Calculated properties

[the equilibrium of donors and electrons] wurtzite AlN (space group P63mc), density: 18, kelvin: 300, masses: electron 0.31 hole 1.78: Fermi level at 300 K, below the conduction-band bottom = 0.32 eV, share of the dopant's charge that native defects cancel = 0.0 %
[r2SCAN+rVV10] tetragonal BeAl2Se4 (beryllium aluminum selenide) (space group I-4): volume = 22.1 Å³ per atom
[SevenNet-0 (machine-learned potential)] InAl3O6 (space group R3): lowest optical phonon at the zone centre (negative if imaginary) = 164.9 cm⁻¹
[r²SCAN] anatase (O2Ti), temperature: 300: lattice thermal conductivity in its best direction at 300 K by the Boltzmann equation in r2SCAN = 11.91 W/(m K), mean lattice thermal conductivity with one isotope of each element at 300 K by the Boltzmann equation in r2SCAN = 10.34 W/(m K), share of the heat-carrying phonons' scattering that is by four-phonon collisions at 300 K by the Boltzmann equation in r2SCAN = 13 %, free path beyond which half of the heat is carried at 300 K by the Boltzmann equation in r2SCAN = 24.4 nm
[PBEsol+DMFT at 600 K, paramagnetic] monoclinic La3NiO8SrZn (space group Cm), double counting: following, kelvin: 600: gap of the paramagnet by DMFT = 0.7 eV, paramagnet's largest lasting local moment along one axis by DMFT = 1.0 μB, largest instantaneous local moment along one axis by DMFT = 1.36 μB
[GGA-PBE] hcp Au (space group P63/mmc): shear modulus (Hill average) = 22.94 GPa, Young's modulus (Hill average) = 65.19 GPa, Poisson's ratio (Hill average) = 0.421, longitudinal speed of sound in a polycrystal = 3.039 km/s, transverse speed of sound in a polycrystal = 1.124 km/s, elastic Debye temperature = 144.9 K; vs expt.: Au (Fm-3m): Young's modulus = 82.7 GPa (298 K), Poisson's ratio = 0.44 (annealed), Debye temperature = 170 K (approximate); Au (cubic, Fm-3m): transverse speed of sound = 1.225 km/s (0 K); Au (fcc, Fm-3m): shear modulus = 28 GPa (293 K); Au (phase not stated): longitudinal speed of sound = 3.24 km/s (hard drawn, isotropic)
[GGA-PBE] tetragonal SrGa4 intermetallic (space group I4/mmm): density of states within about 0.2 eV of the Fermi level = 0.225 states/eV per atom
[HSE] Na2Ta2O5F2 (space group I41md): calculated band gap = 5.42 eV
[GGA-PBEsol] Ru2Ge3 (space group I4/mmm): calculated band gap = 0.00 eV; vs expt.: Ru2Ge3 (high-temperature, P-4c2): band gap = 0.34 eV (thermal gap)
[SevenNet-l3i5+D3(BJ) (machine-learned potential)] hexagonal MoSTe (space group P63mc), nanosheet, 4 layers: cleavage energy = 0.60 J/m²
[PET-OMat-S (machine-learned potential)] rhombohedral Cl2CsI (space group R-3m): formation energy = -1.32 eV per atom; vs expt.: formation enthalpy = -511 kJ/mol (powder, reaction calorimetry with aqueous silver nitrate)
[PET-OMat] rhombohedral Y2S3 (yttrium sulfide) (space group R-3c): rise of pressure for each kelvin at fixed volume and 300 K by a learned potential = 1.81 MPa/K